Calculated properties

At the DFT (r2SCAN) level, Cs3As7 (No. 1) shows a volume of 40.2 Å³/atom. Experiment gives Cs3As7 (Pbca) a volume of 36.98 Å³/atom (diffraction). According to r²SCAN+rVV10, Ca2CuZn2P3 (No. 194) has a volume of 18.5 Å³/atom. Measurements on Ca2CuZn2P3 (P63/mmc) find a volume of 19.04 Å³/atom (diffraction). According to DFT (LDA), SnZrSe4 (No. 82) has a lowest optical phonon at the zone centre (negative if imaginary) of 36.16 cm⁻¹. At the PBE0 level, LiBO2 (No. 166) shows a volume of 6.0 Å³/atom. When LiBO2 (P21/c) is measured, the volume is 9.26 Å³/atom (diffraction). At the r²SCAN+rVV10 level, ordered In0.5Al0.5P0.5As0.5 (No. 156) ((0001) in-plane biaxial strain of +1.5%) shows a calculated band gap of 1.60 eV. According to DFT-PBEsol, CuSe (No. 216) has a rise of pressure for each kelvin at fixed volume and 300 K by PBEsol of 1.13 MPa/K and an absolute value of the change of pressure for each kelvin at fixed volume and 300 K by PBEsol of 1.13 MPa/K. At the DFT (r2SCAN) level, face-centered cubic Al (-0.5% [110] uniaxial strain) shows an electron-phonon coupling constant λ of 0.368 and an electrons' mean free path at 300 K of 27.64 nm. When unstrained Al (Fm-3m) is measured, the electron–phonon coupling constant is 0.4 (approximate). At the DFT (r2SCAN) level, K3CoS3 (No. 12) shows an energy of formation of -1.07 eV/atom. According to DFT-PBEsol, AlP2 (No. 191) has a volume of 15.0 Å³/atom. At the DFT-PBE level, In2HfF6 (No. 164) shows an energy of formation of -2.87 eV/atom. According to r²SCAN+rVV10, Rb2TlPo6 (No. 139) has a density of 7.06 g/cm³, an energy above competing phases of 39 meV/atom, a cohesive energy of 2.52 eV/atom and a states at Fermi level of 0.34 per eV per atom. According to r²SCAN+rVV10, Tl4SnS3 (No. 130) has a volume of 27.1 Å³/atom. In experiments on it, the volume is 27.26 Å³/atom (diffraction). According to mBJ, sphalerite ZnSe ((001) in-plane biaxial strain of +0.75%) has a mean electron mass of 0.19 m_e. Experiment gives unstrained ZnSe (F-43m) an electron mass of 0.16 m_e (298 K, density-of-states). According to DFT (r2SCAN), CsTc2As2 (I4/mmm) has an energy of formation of -0.37 eV/atom. According to hybrid DFT (HSE06), ordered MgHf0.5Ti0.5O3 (No. 146) has a calculated band gap of 5.39 eV. According to DFT (r2SCAN), RhTl2 (No. 140) has a volume of 21.6 Å³/atom.